First-principles data

In₃PO₄ (space group P6₃), Oᵢ defect, in the growth that favours it most by r2SCAN with HSE06 band edges (remark: further charges may be stable) -> formation energy with Fermi level in mid gap 1.55 eV
YSc₂AlN₄ (space group R3̄m), at 3 GPa by PET-OMat-S (machine-learned potential) -> lowest optical phonon at the zone centre (negative if imaginary) 135.8 cm⁻¹
Cr₃B₄ (space group Immm) by DFT (r2SCAN) -> volume 7.9 Å³ per atom; vs lab value: volume 8.20 Å³/atom (diffraction)
K4(H2P2O7)2·H2O (space group C2/c), O vacancy, site 4e at 0 0.5 0.25, in the growth that favours it most by r2SCAN with HSE06 band edges (remark: further charges may be stable) -> formation energy with Fermi level in mid gap 1.15 eV
BaHfN₂ (space group P4/nmm) by full matrix elements in PBEsol, on HSE06's bands -> electron mobility from full matrix elements 83 cm²/(V s)
DyNiSn (space group P-62m) by DFT (r2SCAN) -> states at the Fermi level 0.35 per eV per atom
BaZnO2 (space group P3121) by hybrid DFT (HSE06) -> calculated band gap 3.94 eV
monoclinic NdPO₄(011) on an orthorhombic CsS(011) substrate by r2SCAN+rVV10 with HSE06 band edges (remark: 4f levels left out) -> valence offset (film less substrate) -3.86 eV, conduction offset (film less substrate) 0.95 eV
SnN2F4 (space group P-1) by r2SCAN+rVV10 -> volume 15.6 Å³ per atom
Cu₂CdSnTe₃Se (space group Cm) by r2SCAN+rVV10 -> formation energy -0.28 eV per atom
URh₂Ge₂ (space group I4/mmm) by DFT (LDA) -> calculated band gap 0.00 eV; vs lab value: URh2Ge2 (phase not stated): band gap 0 eV (a metal, no gap)
Mn₃Ni₄Zn (space group R3̄m) by DFT (r2SCAN) -> field gradient Vzz (Zn) 0.63 ×10²¹ V/m², field gradient's asymmetry (Zn) 0.00, quadrupole coupling size (Zn) 1.86 MHz, highest NQR line (Zn) 0.558 MHz
Ga7AlP8 (space group F-43m) by ensemble Monte Carlo (on r2SCAN's valleys corrected by HSE06) (remark: with couplings borrowed from higher states) -> fall of the electrons' velocity between the field of its maximum and twice that field 12 %, maximum drift velocity of electrons 0.97 10⁷ cm/s, field at which electrons reach 90% of their maximum velocity 67 kV/cm, electron mobility along the field by Monte Carlo 300 cm²/(V s), mean energy of electrons at 100 kV/cm 0.149 eV, mean velocity of electrons over their first 50 nm at 100 kV/cm 1.01 10⁷ cm/s
AgScV₂O₇ (space group C2), holes by HSE06 with spin–orbit coupling -> highest power factor over relaxation time (300 K) 6.1 ×10¹⁰ W/(m K² s), highest power factor over relaxation time (600 K) 9.2 ×10¹⁰ W/(m K² s), highest power factor over relaxation time (900 K) 8.3 ×10¹⁰ W/(m K² s)
La₂Pd₆In (space group P3̄m1) by PET-MAD-S 1.6 (machine-learned potential) -> bulk modulus 99 GPa
Co₄B₆O₁₃ (100) (space group I4̄3m), a half-occupied layer of B termination above 2 Co by r2SCAN+U -> surface energy 1.88 J/m²